Computed values

| Formula | Symmetry | Functional | Result | observed |
|---|---|---|---|---|
| Ba3Sc2O7 | I4/mmm, tetragonal | r2SCAN | shear modulus 46 GPa; modulus of elasticity 121 GPa | - |
| BaV2(P2O7)2 | C2/c, monoclinic | r²SCAN+U | shear modulus 46.7 GPa; modulus of elasticity 111 GPa; Poisson ratio 0.19; density ρ 3.68 g/cm³; bulk modulus −V(∂P/∂V) 56.7 GPa; universal anisotropy factor A_U 0.87 | - |
| C12H8O4Pb | C2/c, monoclinic | r²SCAN+rVV10 | shear modulus 9.6 GPa; modulus of elasticity 25.1 GPa; Poisson ratio 0.31; density ρ 2.74 g/cm³; bulk modulus −V(∂P/∂V) 18.6 GPa; universal anisotropy factor A_U 3.9 | - |
| thoreaulite (SnTa2O6) | - | r2SCAN | shear modulus 71 GPa; modulus of elasticity 180 GPa | - |
| calcite-type CrBO3 | - | r²SCAN+U | shear modulus 125 GPa; modulus of elasticity 314 GPa | - |
| Y2AgIn | Fm-3m, cubic | r2SCAN | shear modulus 33.0 GPa; modulus of elasticity 85.2 GPa; Poisson ratio 0.29; density ρ 6.54 g/cm³; bulk modulus −V(∂P/∂V) 68.1 GPa; universal anisotropy factor A_U 0.30 | - |
| thortveitite-type In2Ge2O7 | C2/m | r2SCAN | shear modulus 54 GPa; modulus of elasticity 144 GPa | - |
| Sn2Sb2Te5 | P-3m1 | r²SCAN+rVV10 | shear modulus 17.8 GPa; modulus of elasticity 44.9 GPa; Poisson ratio 0.26; density ρ 6.33 g/cm³; bulk modulus −V(∂P/∂V) 29.2 GPa; universal anisotropy factor A_U 1.8 | - |
| ScHfPd2 | Fm-3m, cubic | r2SCAN | shear modulus 36.4 GPa; modulus of elasticity 100 GPa; Poisson ratio 0.38; density ρ 10.1 g/cm³; bulk modulus −V(∂P/∂V) 141 GPa; universal anisotropy factor A_U 0.35 | - |
| Ba2LaFe3O9 | P-3m1 | r²SCAN+U | shear modulus 92.9 GPa; modulus of elasticity 234 GPa; Poisson ratio 0.26; density ρ 6.56 g/cm³; bulk modulus −V(∂P/∂V) 163 GPa; universal anisotropy factor A_U 0.25 | - |
| Y2ScNi | Pnma, orthorhombic | PBEsol | shear modulus 22 GPa; modulus of elasticity 60 GPa | - |
| Sr2PdPt4Si3 | P-4m2, tetragonal | r2SCAN | shear modulus 17.4 GPa; modulus of elasticity 50.0 GPa; Poisson ratio 0.43; density ρ 10.1 g/cm³; bulk modulus −V(∂P/∂V) 125 GPa | - |
| Sr2CrReO6 | Fm-3m | r²SCAN+U | shear modulus 99.1 GPa; modulus of elasticity 253 GPa; Poisson ratio 0.27; density ρ 7.08 g/cm³; bulk modulus −V(∂P/∂V) 187 GPa; universal anisotropy factor A_U 0.03 | bulk modulus = 170 GPa (powder, 295 K, energy-dispersive synchrotron XRD in a diamond anvil cell) |
| Y2Ir4AlSn3 | P-4m2 | r2SCAN | shear modulus 19.5 GPa; modulus of elasticity 56.1 GPa; Poisson ratio 0.44; density ρ 10.9 g/cm³; bulk modulus −V(∂P/∂V) 146 GPa | - |
| VP2O7 | Fdd2, orthorhombic | r²SCAN+U | shear modulus 40.0 GPa; modulus of elasticity 94.7 GPa; Poisson ratio 0.18; density ρ 2.91 g/cm³; bulk modulus −V(∂P/∂V) 43.2 GPa; universal anisotropy factor A_U 0.89 | - |
| (OF2)(PF5) | Pm, monoclinic | r²SCAN+rVV10 | shear modulus 4 GPa; modulus of elasticity 11 GPa | - |
| MnFe3Al4 | P4/mmm, tetragonal | r2SCAN | shear modulus 71.5 GPa; modulus of elasticity 181 GPa; Poisson ratio 0.27; density ρ 5.26 g/cm³; bulk modulus −V(∂P/∂V) 130 GPa; universal anisotropy factor A_U 3.3 | - |
| MgCdSn2As4 | I-4 | r2SCAN | shear modulus 25 GPa; modulus of elasticity 66 GPa | - |
| Mg3Ag4Al4 | Immm, orthorhombic | r2SCAN | shear modulus 24.2 GPa; modulus of elasticity 65.5 GPa; Poisson ratio 0.35; density ρ 4.88 g/cm³; bulk modulus −V(∂P/∂V) 74.8 GPa; universal anisotropy factor A_U 0.89 | - |
| GdPb3 | Pm-3m | r2SCAN | shear modulus 12 GPa; modulus of elasticity 33 GPa | - |
| K3RuO3 | Cmcm, orthorhombic | r2SCAN | shear modulus 17.0 GPa; modulus of elasticity 43.9 GPa; Poisson ratio 0.29; density ρ 3.20 g/cm³; bulk modulus −V(∂P/∂V) 34.8 GPa; universal anisotropy factor A_U 0.46 | - |
| tetragonal SrSi2 | - | r2SCAN | shear modulus 42 GPa; modulus of elasticity 102 GPa | - |
| Sc2MgAu4Al | R-3m, rhombohedral | r2SCAN | shear modulus 28.5 GPa; modulus of elasticity 79.0 GPa; Poisson ratio 0.39; density ρ 10.7 g/cm³; bulk modulus −V(∂P/∂V) 116 GPa; universal anisotropy factor A_U 0.96 | - |
| CrO2F2 | P21/c, monoclinic | r²SCAN+rVV10 | shear modulus 15.8 GPa; modulus of elasticity 38.0 GPa; Poisson ratio 0.20; density ρ 3.31 g/cm³; bulk modulus −V(∂P/∂V) 19.4 GPa; universal anisotropy factor A_U 0.81 | - |